Computed values

formula; symmetry; system; experiment; functional; remark; result
MgCoNi6H2; Fm-3m; double counting: fixed, kelvin: 600; -; PBEsol+DMFT at 600 K with a fixed double counting; -; magnetic ions' share of the states at the poorer edge of the gap by DMFT, taken as 0 if there is no gap or a wide band sets it 0.0 %
Nowotny–Juza lithium zinc arsenide; -; -; -; CHGNet 0.3.0 (machine-learned potential); -; lowest optical phonon at the zone centre (negative if imaginary) 52.87 cm⁻¹
δ-Pd2Al3; -; -; -; LDA; -; formation energy -0.82 eV/atom
scheelite strontium tungsten oxide; I41/a; -; -; PBEsol; -; volume 14.5 Å³/atom
HfTiO4; Cmm2; -; HfTiO4 (orthorhombic, Pbcn): refractive index = 2.08 (film, at 550 nm, as deposited, XPS Hf:Ti 0.48:0.52); r2SCAN, of the electrons alone, at long wavelengths; -; "refractive index 2.277; birefringence 0.098"
Sb4Se3SI4; Pm; -; -; LDA; -; electron effective mass 0.30 m_e
ZrCl (zirconium(I) chloride); -; two-dimensional structure; -; LDA; doubtful; density of states within about 0.2 eV of the Fermi level 0.250 states/eV per atom
NbOBr3; Ama2; -; NbOBr3 (phase not stated): formation enthalpy = -179.3 kcal/mol, or -1.555 eV/atom (298 K); r2SCAN+rVV10; -; formation energy -1.47 eV/atom
Rb2NaLuCl6; Fm-3m; -; -; PBE; -; volume 30.7 Å³/atom
YNbN2; R-3m; -; -; r2SCAN; -; states at Fermi level 0.374 per eV per atom
cubic germanium(II) telluride; -; -; volume = 27.16 Å³/atom (diffraction); r2SCAN; -; volume 26.7 Å³/atom
NaLaCu2P2; P-3m1; -; -; r2SCAN; -; "density 5.09 g/cm³; energy above competing phases -12 meV/atom; cohesive energy 4.09 eV/atom; states at Fermi level 0.11 per eV per atom"